Simulation summary

At the HSE level, CrTa2O5N (space group Pc) shows a calculated direct gap Eg^dir of 3.40 eV and a calculated Eg^SOC of 3.40 eV. According to HSE, CsRbCuF6 (space group C2) has a calculated direct gap Eg^dir of 2.02 eV. At the HSE level, K2LiAsS4 (space group Fddd) shows a calculated direct gap Eg^dir of 3.06 eV and a calculated Eg^SOC of 3.03 eV. According to HSE, Ca5V3O13 (space group P63/m) has a calculated direct gap Eg^dir of 3.44 eV. At the HSE level, Cu2Ga2SeS3 (space group C2) shows a calculated direct gap Eg^dir of 1.94 eV and a calculated Eg^SOC of 1.94 eV. Experimentally, CuGaS1.5Se0.5 (alloy, I-42d) has an optical gap of 2.14 eV (temperature not clearly stated, probably 77 K, absorption) and an optical gap of 2.14 eV (absorption). According to HSE, CsCrCl3 (space group C2/c) has a calculated direct gap Eg^dir of 3.27 eV. At the HSE06+D3 level, CuBr (space group Pnma) shows a calculated direct gap Eg^dir of 2.37 eV, a calculated Eg^SOC of 2.32 eV, a ρ_calc of 5.64 g/cm3 and a formation energy ΔEcp relative to the most competing phases of 23 meV atom⁻¹. Experimentally, CuBr (F-43m) has a band gap of 2.94 eV (298 K). Experimentally, CuBr (zincblende, F-43m) has a band gap of 2.98 eV and a density of 5.17 g/cm³. According to HSE, AcGa3(BO3)4 (space group R32) has a calculated direct gap Eg^dir of 6.24 eV, a calculated Eg^SOC of 6.20 eV and a calculated smallest direct gap including spin–orbit coupling (SOC) of 6.20 eV. According to HSE, CoC8O4F4·4H2O (space group P-1) has a calculated direct gap Eg^dir of 4.05 eV. At the HSE level, Mg2TaMoO6 (space group R3) shows a calculated direct gap Eg^dir of 3.15 eV. At the HSE level, KLiY2O4 (space group Cmcm) shows a calculated direct gap Eg^dir of 5.23 eV and a calculated Eg^SOC of 5.18 eV. According to HSE, AgCuO2 (space group I4122) has a calculated direct gap Eg^dir of 1.73 eV. At the HSE level, NaNb3O8 (space group Pmmn) shows a calculated direct gap Eg^dir of 4.31 eV and a calculated Eg^SOC of 4.14 eV. According to r2SCAN+rVV10, TlIn2PaCl8 (space group P2/m) has a calculated direct gap Eg^dir of 0.89 eV and a calculated Eg^SOC of 0.75 eV. At the r2SCAN+U+rVV10 level, RbVCl3 (space group P63/mmc) shows a calculated direct gap Eg^dir of 3.34 eV. At the HSE level, Cs2SrEuBi2 (space group P-4m2) shows a calculated direct gap Eg^dir of 1.35 eV. At the MS2 level, CdSiO3 (space group P21/c) shows a calculated direct gap Eg^dir of 2.94 eV. In the lab, it shows a band gap of 5.1 eV (powder, 10 K, synchrotron UV-VUV luminescence excitation edge). According to HSE, TeO2F2 (space group P4/mmm) has a calculated direct gap Eg^dir of 3.73 eV, a calculated Eg^SOC of 2.15 eV and a calculated smallest direct gap including spin–orbit coupling (SOC) of 3.73 eV. At the r²SCAN level, calcite-type VBO3 (space group R-3c) shows a calculated direct gap Eg^dir of 0.45 eV. At the HSE level, CsRbSiO3 (space group C2/m) shows a calculated direct gap Eg^dir of 5.72 eV and a calculated Eg^SOC of 5.58 eV. At the HSE level, Rb2UBr6 (space group P21/c) shows a calculated direct gap Eg^dir of 3.12 eV. At the HSE level, Rb2UTaO6 (space group Fm-3m) shows a calculated direct gap Eg^dir of 3.81 eV. At the HSE level, KSbS2 (space group C2/c) shows a calculated direct gap Eg^dir of 2.25 eV, a calculated Eg^SOC of 2.13 eV and a calculated smallest direct gap including spin–orbit coupling (SOC) of 2.13 eV. Measurements on it find a band gap of 1.67 eV (polycrystal, 300 K, database entry flagged as not calculated). At the HSE level, Cu3Ti(PO4)4 (space group Pm) shows a calculated direct gap Eg^dir of 1.61 eV. At the HSE level, K3Ce2VSe6 (space group C2/m) shows a calculated direct gap Eg^dir of 1.86 eV. At the HSE level, PbCl2-type YbH2 shows a calculated direct gap Eg^dir of 1.93 eV, a calculated Eg^SOC of 1.36 eV and a calculated smallest direct gap including spin–orbit coupling (SOC) of 1.41 eV. At the HSE level, C13H11N7O3 (space group P2/c) shows a calculated direct gap Eg^dir of 3.22 eV and a calculated Eg^SOC of 3.20 eV. At the HSE level, Cu2CdGeSe2S2 (space group C2) shows a calculated direct gap Eg^dir of 1.20 eV. At the HSE level, Ba3Y2H2O5 (space group Imm2) shows a calculated direct gap Eg^dir of 5.14 eV and a calculated Eg^SOC of 4.79 eV. According to HSE, Sr5As4 (space group Cmce) has a calculated direct gap Eg^dir of 1.43 eV and a calculated Eg^SOC of 1.04 eV. At the HSE level, Fr2PuCl6 (space group P-3m1) shows a calculated direct gap Eg^dir of 2.89 eV. According to HSE, Sn3S4 (space group C2/m) has a calculated direct gap Eg^dir of 0.74 eV.